First-principles data

crystal  space group  case  theory  remark  result  measured
Er2Cu2O5  Pna21  (100) surface, ending in half a plane of O over Cu, Er, half a plane of O, O, 2 O, Er, Cu, Cu, Er, 2 O, O, 2 O, Er, Cu, Cu, Er, 2 O, O, 2 O, Er, Cu, Cu, Er, 2 O and O, from the bulk band edges  DFT-HSE06  4f levels left out  surface electron affinity 3.09 eV  -
Ca2ScTaO6  P21/m  (010) surface, ending in 2 O over ScTa, from the bulk band edges  DFT-r2SCAN  -  surface electron affinity 2.46 eV  -
BaTiOF4  Pbcm  (010) surface, ending in 3 F over Ba, from the bulk band edges  DFT-HSE06  -  surface electron affinity 2.41 eV  -
cubic NiMg3O4(100) surface  Pm-3m  top layer Mg2O2, then MgNiO2, from the bulk band edges  r²SCAN+U  -  surface electron affinity 1.17 eV  -
rhombohedral Bi6SeO12(10-11) surface  R-3  top layer O, then Bi, from the bulk band edges  DFT-HSE06  -  surface electron affinity 3.35 eV  -
MgGa2V3O8  C2/m  (110) surface, ending in V over Ga, from the bulk band edges  DFT-r2SCAN  -  surface electron affinity 3.92 eV  -
monoclinic UPb2TeO8(010) surface  P21/c  top layer O, then Pb, from the bulk band edges  DFT-HSE06  -  surface electron affinity 3.24 eV  -
M'-thulium tantalate(11-1) surface  -  top layer O, then 2 O, from the bulk band edges  DFT-HSE06  4f levels left out  surface electron affinity 2.69 eV  -
cubic MoCaBa2O6(100) surface  Fm-3m  top layer O, then 2 Ba, from the bulk band edges  DFT-r2SCAN  -  surface electron affinity 2.20 eV  -
TaTi2O6  P42/mnm  (001) surface, 17.9 Å film  DFT-r2SCAN  -  surface electron affinity 3.61 eV  -
monoclinic ordered Cd0.2Hg0.4Zn0.4Te(100) surface  C2  20.0 Å thick layer  DFT-PBEsol  -  surface electron affinity 4.53 eV  -
warwickite MgGaO4B(102) surface  -  top layer MgGa, then MgGaO8, from the bulk band edges  DFT-r2SCAN  -  surface electron affinity 2.95 eV  -
monoclinic Al2Sr3P4(110) surface  C2/c  top layer Sr, then P, from the bulk band edges  DFT-r2SCAN  -  surface electron affinity 1.67 eV  -
hexagonal CrBeCe3S7(10-11) surface  P63  top layer S, then a half layer of S and Cr, from the bulk band edges  DFT-r2SCAN  -  surface electron affinity 4.97 eV  -
Hg3SSe2  Cmc21  (100) surface, 6.4 Å film  DFT-r2SCAN  -  surface electron affinity 4.45 eV  -
scheelite-type yttrium orthovanadate(101) surface  -  top layer Y, then O, from the bulk band edges  DFT-HSE06  -  surface electron affinity 2.46 eV  -
orthorhombic In2GeS4(301) surface  Pnma  top layer 2 S, then 2 S and In, from the bulk band edges  DFT-HSE06  -  surface electron affinity 4.93 eV  -
MgZnSe2  Pmn21  (100) surface, ending in MgZnSe2 over MgZnSe2, from the bulk band edges  DFT-HSE06  -  surface electron affinity 3.55 eV  -
monoclinic Mn3Cu2O8(110) surface  C2/m  top layer O, then O and Cu, from the bulk band edges  DFT-HSE06  -  surface electron affinity 5.14 eV  -
Ti9O17  P-1  (001) surface, ending in O over Ti2O, from the bulk band edges  DFT-HSE06  -  surface electron affinity 3.22 eV  -
hexagonal zirconium diselenide (ZrSe2)  P-6m2  isolated sheet, 1L  r²SCAN+D3(BJ)  -  surface electron affinity 5.55 eV  ZrSe2 (P-3m1): surface electron affinity 5.02 eV ((001) face, photoemission threshold minus known band gap)
MgMnSe2  P-4m2  (001) surface, ending in half a plane of Mg over Se, from the bulk band edges  DFT-HSE06  -  surface electron affinity 4.38 eV  -
orthorhombic CuY2KS4(100) surface  Cmcm  top layer CuY2KS4, then CuY2KS4, from the bulk band edges  DFT-r2SCAN  -  surface electron affinity 3.25 eV  -
monoclinic BiCaO2Cl(010) surface  P21/m  4.1 Å thick layer  DFT (LDA)  -  surface electron affinity 3.45 eV  -
orthorhombic ordered CdTe0.75S0.25(001) surface  Pmm2  top layer a half layer of Cd, then 2 Te, from the bulk band edges  DFT-HSE06  -  surface electron affinity 4.06 eV  -
tetragonal ZrBaN2(100) surface  P4/nmm  6.2 Å thick layer  DFT-HSE06  -  surface electron affinity 1.33 eV  -
tetragonal SnGa2MgN4(001) surface  I-42m  top layer a half layer of Ga, then 2 N, from the bulk band edges  DFT-HSE06  -  surface electron affinity 3.03 eV  -
triclinic Nb3MgBi6O18(100) surface  P1  top layer O, then Bi, from the bulk band edges  DFT-r2SCAN  -  surface electron affinity 5.52 eV  -
monoclinic GaBiY2S6(100) surface  P21/m  top layer Bi, then a half layer of S and S, from the bulk band edges  r²SCAN+rVV10  -  surface electron affinity 2.02 eV  -
HfNa2I6  -  isolated sheet  HSEsol  -  electron affinity 3.88 eV  -
orthorhombic Rb2SiAs2(130) surface  Ibam  top layer Rb, then As and As, from the bulk band edges  DFT-HSE06  -  surface electron affinity 0.53 eV  -
monoclinic sodium hexafluoroscandate (Na3ScF6)  P21/c  (001) face, 16.2 Å thick layer  DFT-PBEsol  -  surface electron affinity 1.11 eV  -